DFT results

When SbPbF<sub>7</sub> (P-1) is calculated with HSE06+BSE, the E<sub>b</sub>^exc of the direct-exciton ground state is 1.140 eV and the BSE refractive index at 589 nm is 1.781.
We ran hybrid DFT (HSE06) on Mg<sub>2</sub>NiO<sub>4</sub> (Imma) and found that its computed band-gap energy is 2.08 eV.
When AgNi<sub>5</sub>Te<sub>8</sub> (F-43m) is calculated with DFT (r2SCAN), the 450 nm reflectance is 48 %, the 550 nm reflectance is 52 %, the 633 nm reflectance is 56 % and the 650 nm reflectance is 57 %.
In experiments on BiPO4 (P21/c), the highest zone-centre phonon is 1076 cm⁻¹ (FTIR of powder). When BiPO<sub>4</sub> (Cmcm) is calculated with DFT-PBEsol (remark: without LO-TO splitting), the highest Γ-point phonon frequency is 1021 cm⁻¹.
We ran hybrid DFT (HSE06) on Li at an interstitial site in PtO<sub>2</sub> (P6<sub>3</sub>mc) (remark: further charges may be stable) and found that its (+/0) thermodynamic transition level above the valence band edge is 2.56 eV and its (+/0) thermodynamic transition level below the conduction band edge is 0.48 eV.
We ran DFT-PBEsol on Mo<sub>2</sub>Ge (P-31m) (remark: doubtful: it relaxed to a cell whose proportions differ from the given one's by over 8%) and found that its E<sub>form</sub> is 0.38 eV atom⁻¹.
When the (100) surface of CuCdF4 (I4/mcm) (ending in 2 F over CuCd) is calculated with DFT (r2SCAN), the computed E<sub>gap</sub> at the surface is 2.13 eV.
When a (110)-oriented Rh<sub>2</sub>NiAl surface (Fm-3m) (6.2 Å film) is calculated with DFT-PBEsol, the magnetic moment per atom is 0.25 μB/atom.
When chalcopyrite ZnSiAs2 (I-42d) is calculated with derived from AMSET without the carriers' screening of phonons (r²SCAN's bands fitted to HSE06's, with spin-orbit coupling), and from the phonons' Boltzmann equation (r²SCAN), the maximum p-type thermoelectric figure of merit at 900 K (κ<sub>L</sub> scaled from 300 K) is 0.52.
We ran r²SCAN+U+rVV10 on Sr<sub>2</sub>MnCl<sub>6</sub> (P2<sub>1</sub>/c) and found that its E<sub>form</sub> is -2.45 eV atom⁻¹.
When PtRh<sub>3</sub>Al (Imm2) is calculated with hybrid DFT (HSE06), the E<sub>form</sub> is -0.50 eV atom⁻¹.
We ran r²SCAN+rVV10 on amorphous Si46C25N19H10 at 2.580 g/cm³ (remark: a learned potential made the glass; this method failed its lab check; its conductivities tend to be low) and found that its AF thermal conductivity at room temperature is 1.07 W m-1 K-1 and its thermal diffusivity at room temperature is 0.542 mm²/s.
When Mn<sub>2</sub>FeSn (Cmcm) is calculated with DFT-PBEsol, the volumetric mass density is 9.000 g/cm3, the average nearest-neighbor distance ⟨d<sub>NN</sub>⟩ is 2.482 Å, the cell length a is 5.372 Å, the b-axis length is 9.276 Å, the c lattice constant is 4.212 Å and the average distance between Mn and its 12 nearest neighbours is 2.636 Å.
When C<sub>8</sub>H<sub>8</sub>Br<sub>2</sub>F<sub>2</sub> (P2<sub>1</sub>/c) is calculated with hybrid DFT (HSE06), the computed smallest direct gap is 6.15 eV and the computed band gap in the presence of spin-orbit coupling is 6.13 eV.
We ran r²SCAN+rVV10 on HoSI (Pmmn) and found that its modulus of rigidity is 15.9 GPa, its Young's modulus of elasticity is 38.6 GPa, its Poisson's ratio is 0.21, its volumetric mass density is 5.37 g/cm3, its modulus of hydrostatic compression is 15.4 GPa and its universal anisotropic index is 3.0.
When CrNi<sub>2</sub>Pd<sub>6</sub> (Fmmm) is calculated with DFT (r2SCAN), the magnetic moment per atom is 0.07 μB/atom.